{"formula": "spinel Sc₂ZnSe₄", "xc": "r2SCAN meta-GGA", "bulk modulus [GPa]": 68}
{"formula": "orthorhombic Zn₄CdTe₄Se", "sg": "#44", "xc": "r2SCAN+rVV10", "shear modulus [GPa]": 22.9, "Young's modulus [GPa]": 59.9, "Poisson ratio": 0.31, "density [g/cm³]": 5.69, "hydrostatic bulk modulus [GPa]": 52.6, "universal anisotropy index": 0.78}
{"formula": "cubic Pb₃Ca", "sg": "#221", "xc": "r2SCAN+SOC", "remark": "The undoped crystal's own electrons and holes change the coefficient by 10 μV/K or more up to 10²⁰ per cm³ at 300 K, up to 10²¹ at 600 K and up to 10²¹ at 900 K, and the second set's often at heavier doping and lower temperature too. Those values, of which some even have their sign reversed, hang on the overlap, and on giving electrons and holes the same relaxation time. r2SCAN can close a real gap. HSE06 gives these bands no gap", "undoped Seebeck coefficient (300 K) [μV/K]": -16, "undoped Seebeck coefficient (600 K) [μV/K]": -27, "undoped Seebeck coefficient (900 K) [μV/K]": -23}
{"formula": "orthorhombic SnInAuSe₃", "sg": "#63", "xc": "HSE06+SOC", "undoped conductivity over relaxation time (a, 300 K) [×10¹⁸ per Ω m s]": 1.1e-05, "undoped conductivity over relaxation time (a, 600 K) [×10¹⁸ per Ω m s]": 0.014, "undoped conductivity over relaxation time (a, 900 K) [×10¹⁸ per Ω m s]": 0.19, "undoped conductivity over relaxation time (b, 300 K) [×10¹⁸ per Ω m s]": 1.6e-05, "undoped conductivity over relaxation time (b, 600 K) [×10¹⁸ per Ω m s]": 0.019, "undoped conductivity over relaxation time (b, 900 K) [×10¹⁸ per Ω m s]": 0.26}
{"formula": "tetragonal Pd₃NiHf₂", "sg": "#99", "xc": "r2SCAN meta-GGA", "volume [Å³ per atom]": 16.1}
{"formula": "monoclinic barium calcium tungsten oxide (Ba₂CaWO₆)", "sg": "#12", "measured": "Ba2CaWO6 (I4/m): volume 14.76 Å³/atom (diffraction)", "xc": "r2SCAN meta-GGA", "volume [Å³ per atom]": 14.8}
{"formula": "trigonal V₂AcRb₃O₈", "sg": "#164", "xc": "r2SCAN shifted to the HSE06 gap", "onset of direct absorption at 1 per μm [eV]": 5.20, "calculated onset above band gap [eV]": 0.00, "onset of direct absorption at 10 per μm [eV]": 5.44, "direct absorption at 589 nm [per μm]": 0.00, "efficiency of an ideal solar cell 0.5 μm thick by direct absorption [%]": 0.0}
{"formula": "monoclinic InZn₂Ni₈", "sg": "#12", "xc": "r2SCAN meta-GGA", "field gradient Vzz (Zn) [×10²¹ V/m²]": -1.26, "field gradient's asymmetry (Zn)": 0.47, "quadrupole coupling size (Zn) [MHz]": 3.70, "highest NQR line (Zn) [MHz]": 1.07, "field gradient Vzz (In) [×10²¹ V/m²]": 1.67, "field gradient's asymmetry (In)": 0.55}
{"formula": "Mn2Ti3O8", "sg": "P4332", "xc": "HSE06 hybrid DFT", "calculated band gap [eV]": 3.91}
{"formula": "CaMg2As2", "sg": "P-3m1", "case": "Ca vacancy, in the growth that favours it most", "xc": "r2SCAN with HSE06 band edges", "formation energy with Fermi level in mid gap [eV]": 0.81}
{"formula": "rhombohedral InRh₄Ti₃", "sg": "#166", "xc": "r2SCAN meta-GGA", "field gradient Vzz (In) [×10²¹ V/m²]": -4.78, "field gradient's asymmetry (In)": 0.00, "quadrupole coupling size (In) [MHz]": 89.3, "highest NQR line (In) [MHz]": 14.9}
{"formula": "tetragonal VNa₂CsSe₄", "sg": "#121", "xc": "r2SCAN+rVV10", "electron density of states mass [m_e]": 1.2, "effective density of conduction states at 300 K [per cm³]": 3.2e+19, "distance to the next conduction band [eV]": 0.18, "hole mass [m_e]": 1.8, "hole density of states mass [m_e]": 2.9, "effective density of valence states at 300 K [per cm³]": 1.3e+20}